First-principles data

Within r²SCAN, NaTl4 (C2/m, #12) is found to have a heat of formation of -0.06 eV atom⁻¹. Fe3O(TeO3)3Cl (P21/c, #14) was studied in r2SCAN+U, where its heat of formation equals -1.38 eV atom⁻¹. Within GGA-PBE, Zr2MoTc3 (P63/mmc) is found to have a heat of formation of -0.26 eV atom⁻¹. Within r²SCAN, ZnMn2Te4 (Fd-3m, #227) is found to have a heat of formation of -0.47 eV atom⁻¹. Within r2SCAN+rVV10, ScAg2Al (Fm-3m, #225) is found to have a heat of formation of -0.33 eV atom⁻¹. Li2Co2(SO4)3 (I222) was studied in r2SCAN+U, where its heat of formation equals -1.71 eV atom⁻¹. Ge4Se3I2 (P-3m1, #164) was studied in r2SCAN+D4, where its heat of formation equals -0.19 eV atom⁻¹. Within r2SCAN+rVV10, Na2RuIrO6 (P-1, #2) is found to have a heat of formation of -1.31 eV atom⁻¹. CoTaTe2 (P21/c, #14) was studied in GGA-PBE, where its heat of formation equals -0.32 eV atom⁻¹. Within GGA-PBEsol, Ca3Al8B12 (P4/mmm, #123) is found to have a heat of formation of -0.25 eV atom⁻¹. NaCl-type CsH was studied in r²SCAN, where its heat of formation equals -0.26 eV atom⁻¹. As measured, it has a formation enthalpy of -54.2 kJ/mol (at 298 K, from a table of recommended values). TbS2 (P21/c, #14) was studied in r²SCAN, where its heat of formation equals -2.02 eV atom⁻¹. Within r2SCAN+rVV10, Hf(HPO3)2 (P-3, #147) is found to have a heat of formation of -2.36 eV atom⁻¹. RbF2 (Pa-3, #205) was studied in r²SCAN, where its heat of formation equals -1.97 eV atom⁻¹. InPS4 (I-4, #82) was studied in PET-MAD-S 1.6 (machine-learned potential), where its heat of formation equals -0.53 eV atom⁻¹. Within r²SCAN, Be2ZrF8 (I-4m2) is found to have a heat of formation of -3.70 eV atom⁻¹. antifluorite Mg2Sn (Fm-3m, #225) was studied in r²SCAN, where its heat of formation equals -0.26 eV atom⁻¹. Measurements on it find a formation enthalpy of -76.57 kJ/mol (antifluorite, 300 K). Within r2SCAN+rVV10, RbCl2F (P4/mmm, #123) is found to have a heat of formation of -1.60 eV atom⁻¹. LaPtSn (P63/mmc) was studied in r²SCAN, where its heat of formation equals -1.07 eV atom⁻¹. TiTaGe2 (P4/mmm) was studied in r²SCAN, where its heat of formation equals -0.26 eV atom⁻¹. Sr2Pd4H (F-43m) was studied in r²SCAN, where its heat of formation equals -0.61 eV atom⁻¹. Within r²SCAN, Li2GeF6 (P42/mnm) is found to have a heat of formation of -2.97 eV atom⁻¹. MnTaN2 (Cmcm, #63) was studied in r²SCAN, where its heat of formation equals -0.93 eV atom⁻¹. CsCaAuHg3 (P21/m, #11) was studied in r²SCAN, where its heat of formation equals -0.45 eV atom⁻¹.